## RbO3Cl (space group R3m)
PBE+D3(BJ) results
volume per atom: 17.9 Å3/atom
lab value: volume = 17.51 Å³/atom (diffraction)